Compound & Space group & System & observed & Functional & Remark & Result \\
\hline
HfCdAg$_2$S$_2$Te$_2$ & Fmm2, orthorhombic & - & - & DFT-HSE06 & - & lowest optical phonon at the zone centre (negative if imaginary) 33.66 cm⁻¹ \\
pyrite-type MgSe$_2$ & Pa$\bar{3}$, cubic & Se vacancy & - & DFT-HSE06 & further charges may be stable & transition level above valence band (0/-2) 2.13 eV; transition level below conduction band (0/-2) 0.51 eV \\
MoAl$_2$O$_6$ & P4$_2$/mnm, tetragonal & temperature: 300 K & - & DFT-r2SCAN & - & frequency below which heat is carried in 100 nm grains (50%) 134 cm-1; frequency below which heat is carried in 100 nm grains (90%) 337 cm-1 \\
Ru$_2$CaGeC & Cmcm, orthorhombic & - & - & DFT-r2SCAN & - & reflectance (450 nm) 43 %; reflectance (550 nm) 42 %; reflectance (633 nm) 46 %; reflectance (650 nm) 47 % \\
Ni$_{13}$Gd$_3$B$_2$ & P6/mmm, hexagonal & - & - & DFT-r2SCAN & - & mean Bader charge (Gd) 1.55 e; mean Bader charge (Ni) -0.31 e; mean Bader charge (B) -0.33 e \\
Re$_2$WC$_2$ (10$\bar{1}$0) & P6$_3$/mmc, hexagonal & - & - & DFT-r2SCAN & - & surface energy 3.75 J/m2 \\
NdPtSn & Pnma & - & - & DFT-r2SCAN & - & mean interband ε2 from 800 to 2500 nm 25 \\
SnCu$_5$Si & P4/mmm, tetragonal & -3% uniaxial strain parallel to [110] & - & DFT (LDA) & - & density of states within about 0.2 eV of the Fermi level 0.285 states/eV per atom \\
GaZnAgTi & P4mm, tetragonal & - & - & HISS & - & calculated band gap 0.00 eV \\
beta-gallium oxide & - & defect pair of a Zn substitutional on Ga and a Li substitutional on Ga & - & PBE0 & the host may rearrange around Li_Ga–Zn_Ga(+1) & binding energy (positive if they attract) (Li_Ga(+1) + Zn_Ga(0) → Li_Ga–Zn_Ga(+1)) 1.06 eV \\
C$_{12}$H$_{16}$Br$_2$N$_2$Na$_2$O$_7$S$_2$ & C2, monoclinic & - & - & r2SCAN+rVV10 shifted to the HSE06 gap & - & refractive index at long wavelengths 1.72; electronic permittivity 2.97; refractive index at 589 nm 1.75; birefringence at long wavelengths 0.072; birefringence at 589 nm 0.080; Abbe number 31 \\
amorphous In–Zn–Zr–O (31.7 at.% In, 4.4 at.% Zn, 4 at.% Zr and 59.9 at.% O) & - & - & - & r2SCAN+rVV10 & a learned potential made the glass; this method failed its lab check; its conductivities tend to be low & Allen-Feldman thermal conductivity at 300 K 0.818 W/(m K); thermal diffusivity at 300 K 0.328 mm²/s \\
Co$_2$SrF$_6$ & P$\bar{3}$1m, trigonal & - & - & r2SCAN+U & - & mean on site force constant (Sr) 124 N/m; mean on site force constant (Co) 214 N/m; mean on site force constant (F) 99 N/m \\
ordered Mg$_{0.5}$Zn$_{0.5}$Te & I$\bar{4}$2d, tetragonal & Te interstitial & - & r2SCAN+rVV10 with HSE06 band edges & further charges may be stable & transition level above valence band (+2/0) 0.29 eV; transition level below conduction band (+2/0) 2.50 eV; transition level above valence band (0/-1) 2.47 eV; transition level below conduction band (0/-1) 0.32 eV; transition level above valence band (-1/-2) 2.63 eV; transition level below conduction band (-1/-2) 0.16 eV \\
CeAgNa$_2$Br$_6$ & C2, monoclinic & - & - & r2SCAN+U & - & magnetisation 0.037 T \\
lithium peroxide (001) & Pnma, orthorhombic & 12.3 Å slab & bulk LiO (P63/mmc): optical gap 3.0 eV (powder, 295 K, UV/Vis diffuse reflectance) & DFT-HSE06 & - & calculated smallest direct gap 4.041 eV \\
In2V2Te5 & P-6m2 & - & - & r2SCAN+rVV10 & the magnetic order is undecided & largest atomic moment 2.17 μB; magnetisation 0.18 T; size of the spin polarisation at Fermi level 82 %; lead of parallel spins over the best other order 0.0 meV per magnetic atom \\
Ga$_3$ZnON$_3$ & P1, triclinic & - & - & DFT-r2SCAN & - & distance to the next valence band 0.00 eV \\
crystalline HfMoC$_2$ gate on amorphous HfO$_2$, with 7 O/nm² at the interface & - & - & - & r2SCAN with HSE06 band edges & a learned potential made the glass; doubtful & hole barrier 3.83 eV \\
GaCuI$_2$Br$_2$ & P1, triclinic & - & - & r2SCAN+rVV10 & - & electrons per atom (filled shells, Cu 3d) 9.9; band centre from the valence band top (filled shells, Cu 3d) -0.78 eV; electrons per atom (filled shells, Ga 4s) 1.0; band centre from the valence band top (filled shells, Ga 4s) -7.85 eV; electrons per atom (filled shells, Ga 4p) 1.7; electrons per atom (filled shells, I 5p) 5.2 \\
OsCuF$_6$ & P$\bar{1}$, triclinic & - & - & r2SCAN+U & - & field gradient Vzz (Cu) -19.2 ×10²¹ V/m²; field gradient's asymmetry (Cu) 0.46; quadrupole coupling size (Cu) 102 MHz; highest NQR line (Cu) 52.8 MHz \\
Pt$_5$Ta$_4$Ge$_5$ & I$\bar{4}$, tetragonal & - & - & DFT-r2SCAN & - & shear modulus 57 GPa; Young's modulus 154 GPa \\
kyanite (Al$_2$SiO$_5$) & - & neutral O vacancy, under O-rich conditions, 2i site with fractional coordinates 0.03, 0.29, 0.05 & - & DFT-r2SCAN & - & unrelaxed formation energy 6.91 eV; change of net moment 0.0 μB \\
Cu$_4$BiBa$_2$O$_8$ & Cmmm, orthorhombic & - & - & r2SCAN+U & - & states at Fermi level with spin-orbit coupling 0.17 per eV per atom \\